First-principles data

Within r2SCAN+rVV10, glassy (SiO2)0.503(MgO)0.24(Al2O3)0.093(ZrO2)0.164 (remark: a learned potential made the glass) is found to have a phonon entropy S_ph (T = 300 K) of 1.83 k_B per atom and a zero-point vibrational energy (ZPVE) of 90.8 meV per atom.
rhombohedral PtCo2Ni2Al5 (#160) was studied in PBEsol+DMFT, where its γ equals 24.45 mJ/(mol K²).
TaNbW2 (Fm-3m) was studied in PBEsol, where its lowest optical phonon frequency at Γ (imaginary shown as negative) equals 155.7 cm-1, its orientation-averaged linear thermal expansion coefficient α_L(300 K) equals 5.373 ppm/°C, its Grüneisen parameter at 300 K equals 1.718, its heat capacity at 300 K under constant pressure equals 97.08 J/(mol K) and its S_298.15 equals 132.68 J/(mol K).
Within r2SCAN, CdBeSe2 (I-42d) is found to have a lattice vibrational entropy at 50 K of 17.6 J/(mol K), a lattice vibrational entropy at 100 K of 47.2 J/(mol K), a lattice vibrational entropy at 200 K of 94.8 J/(mol K), a lattice vibrational entropy at 298 K of 128.4 J/(mol K), a lattice vibrational entropy at 600 K of 193.6 J/(mol K) and a lattice vibrational entropy at 1000 K of 243.6 J/(mol K).
rhombohedral Co5In2Ni (#160) (-2% (10-10) biaxial strain) was studied in PBEsol+DMFT, where its γ equals 147.76 mJ/(mol K²).
Within PBEsol+DMFT, kotulskite (PdTe) (P63/mmc) is found to have a γ of 2.524 mJ/(mol K²). In the lab, it shows a Sommerfeld coefficient of 6.3 mJ/(mol K²) (below 10 K, from the heat capacity, on a polycrystal).
Within r2SCAN, tetragonal NpOs2Si2 (#139) is found to have an energy above the hull (EAH) of 0.0 meV per atom, an E_coh of 6.69 eV/atom, a total DOS at the Fermi energy of 0.48 per eV per atom, a band-structure Sommerfeld coefficient γ_band of 5.65 mJ/(mol K²), a crystal density of 13.23 g/cm^3 and a spin-orbit-corrected formation energy per atom of -0.681 eV/atom.
Sr2NiScPO3 (P4/nmm) was studied in r2SCAN, where its energy above the hull (EAH) equals 0.0 meV per atom, its E_coh equals 5.65 eV/atom, its total DOS at the Fermi energy equals 0.18 per eV per atom, its band-structure Sommerfeld coefficient γ_band equals 3.28 mJ/(mol K²) and its crystal density equals 4.79 g/cm^3.
Within PBEsol+DMFT, a (11-20)-oriented rhombohedral ordered Hf0.5Zr0.25Ti0.25N surface (#166) (6.3 Å slab) is found to have a γ of 3.184 mJ/(mol K²).
Within PBEsol, IrSbAs (P21/c) is found to have a lowest optical phonon frequency at Γ (imaginary shown as negative) of 86.84 cm-1, an orientation-averaged linear thermal expansion coefficient α_L(300 K) of 6.029 ppm/°C, a Grüneisen parameter at 300 K of 1.393, a heat capacity at 300 K under constant pressure of 70.62 J/(mol K) and a S_298.15 of 94.17 J/(mol K).
1T-PtSe2 (#164) was studied in r2SCAN+rVV10, where its lattice vibrational entropy at 50 K equals 9.9 J/(mol K), its lattice vibrational entropy at 100 K equals 32.7 J/(mol K), its lattice vibrational entropy at 200 K equals 72.9 J/(mol K), its lattice vibrational entropy at 298 K equals 100.2 J/(mol K), its lattice vibrational entropy at 600 K equals 150.9 J/(mol K) and its lattice vibrational entropy at 1000 K equals 188.7 J/(mol K).
orthorhombic Ru2Si3 was studied in r2SCAN, where its lattice vibrational entropy at 50 K equals 5.0 J/(mol K), its lattice vibrational entropy at 100 K equals 24.0 J/(mol K), its lattice vibrational entropy at 200 K equals 71.5 J/(mol K), its lattice vibrational entropy at 298 K equals 110.5 J/(mol K), its lattice vibrational entropy at 600 K equals 190.5 J/(mol K) and its lattice vibrational entropy at 1000 K equals 252.5 J/(mol K).